Simulation summary

Compound  Space group  Case  Functional  Average volume per atom [A^3/atom]  measured
Y3SbO7  Amm2  -  r2SCAN+rVV10  13.2  -
PdMn7  Fm-3m  -1% biaxial strain parallel to (001)  SevenNet-l3i5 (machine-learned potential)  11.2  -
PtRh  R-3m  -  PET-OMat-S (machine-learned potential)  14.8  -
Sr3Cu2Sc2O5S2  I4/mmm  -  DFT-r2SCAN  15.3  volume 15.42 Å³/atom (diffraction)